DFT results

compound	symmetry	case	functional	remark	result	lab value
Sc4C3	I-43d	conduction-band electrons	HSE06 with spin–orbit coupling	-	thermopower at 900 K for a doping level of 1e+18 cm⁻³ -514 μV/K; thermopower at 900 K for a doping level of 1e+19 cm⁻³ -529 μV/K; thermopower at 900 K for a doping level of 1e+20 cm⁻³ -340 μV/K; thermopower at 900 K for a doping level of 1e+21 cm⁻³ -185 μV/K	-
La3WO7	P21/m	-	r2SCAN+U	-	⟨q_Bader⟩(La) 2.16 e; ⟨q_Bader⟩(W) 2.86 e; ⟨q_Bader⟩(O) -1.33 e	-
K2InGaH4	Amm2	-	DFT-PBEsol	without LO-TO splitting	highest optical phonon frequency at Γ 1580 cm⁻¹	-
NaLaCu2F8	I422	-	DFT-HSE06	-	computed Eg (direct) 5.61 eV	-
AlB2-type TiB2	P6/mmm	-	B3LYP	-	lattice constant a 3.021 angstrom; lattice parameter c 3.255 angstrom	a = 3.026, c = 3.213 Å (AlB2 type (C32), X-ray diffraction)
Li2MnCl4	I-42m	+0.8% biaxial strain in the (001) plane	DFT (LDA)	-	maximum site-projected spin moment 4.159 μB; magnetocrystalline anisotropy energy (MAE, easy axis positive) -0.001 meV per atom; MAE per unit volume (positive for easy-axis anisotropy) -0.009 MJ/m³; μ_orb of the most magnetic element 0.006 μB; total energy per atom referenced to zero strain -0.012 meV per atom; average in-plane stress (tensile positive) 0.094 GPa	-
CoPtO4	P21/c	-	r2SCAN+U	-	Co 3d partial density of states at the Fermi level per eV per Co atom 0.30; Pt 5d partial density of states at the Fermi level per eV per Pt atom 0.45; O 2p partial density of states at the Fermi level per eV per O atom 0.34	-
Y6PtTe2	P-62m	-	r2SCAN+rVV10	-	tellurium electric field gradient (Vzz) -9.29 ×10²¹ V/m²; EFG asymmetry parameter η at the Te site 0.00	-
Ba3YFe2O9	P-3m1	-	DFT-HSE06	-	computed band gap in one spin channel 2.64 eV	-
film of CuGaSe2 (110) on Si3Ge (112) [diamond structure (110)]	-	-	r2SCAN+rVV10 with dielectric-dependent hybrid r2SCAN band edges	not checked against measurements	barrier height for holes going from CuGaSe2 to Si3Ge -0.51 eV; barrier height for electrons going from Si3Ge to CuGaSe2 0.01 eV	-
BaLaCuTe3	Pnma	-	r2SCAN+rVV10	-	V/N 33.4 Å^3/atom	volume 32.60 Å³/atom (diffraction)
LaNiAl3	Pnma	-	DFT-r2SCAN	-	Al 3p orbital occupancy per atom 2.2; occupied Al 3p band center relative to the Fermi level -3.03 eV	-
C4H6N4O	P21/c	-	r2SCAN with spin–orbit coupling	-	SOC-induced valence-band spin splitting 0.00 meV; k-linear spin-splitting coefficient of the valence band 0.00 eV Å; conduction-band spin splitting 0.00 meV; conduction-band spin-splitting constant α 0.00 eV Å	-
Zr6MnGe2	P-62m	-	DFT-r2SCAN	-	L* value 77; a* value 1; CIELAB b* (+ yellow, − blue) 3; C*ab 3	-
AuZn6Ga2	Immm	-	DFT-r2SCAN	-	resistivity–mean free path product along the worst axis 12.5 ×10⁻¹⁶ Ω m²	-
TaMoO4	I41md	-	r2SCAN+U and HSE06	-	static dielectric constant ε0 45.3	-